Simulation summary

Task: estimate the SCAN result for α-Mn₃O₄.
Answer: isotropic shear modulus 49.1 GPa, isotropic modulus of elasticity E 133 GPa, aggregate Poisson's ratio 0.350, elastic tensor component C11 277 GPa, elastic tensor component C12 94.1 GPa and elastic tensor component C13 110 GPa

Q: What does SCAN give for CdSb [Pbca]?
A: The isotropic shear modulus is 20.7 GPa, the isotropic modulus of elasticity E is 54.1 GPa, the aggregate Poisson's ratio is 0.307, the elastic tensor component C11 is 67.7 GPa, the elastic tensor component C12 is 35.9 GPa and the elastic tensor component C13 is 29.8 GPa.

Q: What does optB86b-vdW give for CaO?
A: The isotropic shear modulus is 80.3 GPa, the isotropic modulus of elasticity E is 195 GPa, the aggregate Poisson's ratio is 0.214, the elastic tensor component C11 is 229 GPa, the elastic tensor component C12 is 56.1 GPa and the elastic tensor component C13 is 56.1 GPa.
When CaO (Fm-3m) is measured, the shear modulus is 81.4 GPa (rock salt, 298 K, Hill average of single-crystal constants, ultrasonic pulse), the Young's modulus is 181 GPa (polycrystal, 273 K), the Poisson's ratio is 0.218 (rock salt, single crystal, 298 K, Hill average from single-crystal constants, ultrasonic pulse), the C11 is 220.5 GPa (lime, single crystal, 298 K) and the C12 is 62 GPa.

Task: estimate the BEEF-vdW result for hcp Dy [P6₃/mmc].
Answer: isotropic shear modulus 25.6 GPa, isotropic modulus of elasticity E 63.9 GPa, aggregate Poisson's ratio 0.249, elastic tensor component C11 72.8 GPa, elastic tensor component C12 22.4 GPa and elastic tensor component C13 26.6 GPa
In experiments on it, the shear modulus is 24.7 GPa (α, hexagonal), the Young's modulus is 61.4 GPa (hcp, 298 K), the Poisson's ratio is 0.247 (polycrystal, 295 K), the C11 is 74.66 GPa (hexagonal, single crystal, 298 K), the C12 is 26.16 GPa (hexagonal, single crystal, 298 K) and the C13 is 22.33 GPa (hexagonal, single crystal, 298 K).